First-principles data

Crystal; Symmetry; Theory; Bulk modulus [GPa]; expt.
Mg₃ZnSe₄; I4̄2m, No. 121; SevenNet-0 (machine-learned potential); 49; -
BaSc₂O₄; C2/c, No. 15; r²SCAN; 129; -
CrMnSb2; P-3m1; r²SCAN; 66; -
Ruddlesden–Popper SrTb₂Fe₂O₇; -; r2SCAN+U; 165; -
La2MgAu4Zn3; P-4m2; r²SCAN; 85; -
Ba10Ni5O17; C2/m; r²SCAN; 88; -
horváthite-(Y) (NaY(CO₃)F₂); -; r²SCAN; 76; -
C10H15Br2Cl3O; P21; r2SCAN+rVV10; 12; -
Ba₄Si₃Br₂; P2₁/c, No. 14; r2SCAN+rVV10; 34; -
TmLuOs; Pnma, No. 62; r²SCAN; 103; -
CuBe₂AlO₄; P3̄m1, No. 164; r2SCAN+U; 204; -
Cr₃Sn; Pm3̄n, No. 223; HSE06; 231; -
InGa4As5; I-4; GFN1-xTB (tight binding); 60; -
TiTa2Nb2; C2/m; PET-OMAD-S (machine-learned potential); 148; -
V₅SiC₂; Immm, No. 71; r²SCAN; 245; -
Ba₂Au₂BiSb; P6̄m2, No. 187; r2SCAN+rVV10; 50; -
Sc₂AlInO₆; P2₁/c, No. 14; PBEsol; 185; -
PdCuIn₄; P4/mmm, No. 123; r²SCAN; 79; -
CaAg2In; P63/mmc; PBEsol; 64; -
Ba₃Ga₂SnGe; Imm2, No. 44; r²SCAN; 35; -
Y₂Ru₃Al; R3̄m, No. 166; r²SCAN; 142; -
zircon ErVO₄; -; SCAN; 155; bulk modulus = 136 GPa (from Brillouin-scattering elastic constants)
BaTi₆O₁₂; P1̄, No. 2; r2SCAN+U; 125; -
Ni2Ga2Ge; P-3m1; r²SCAN; 132; -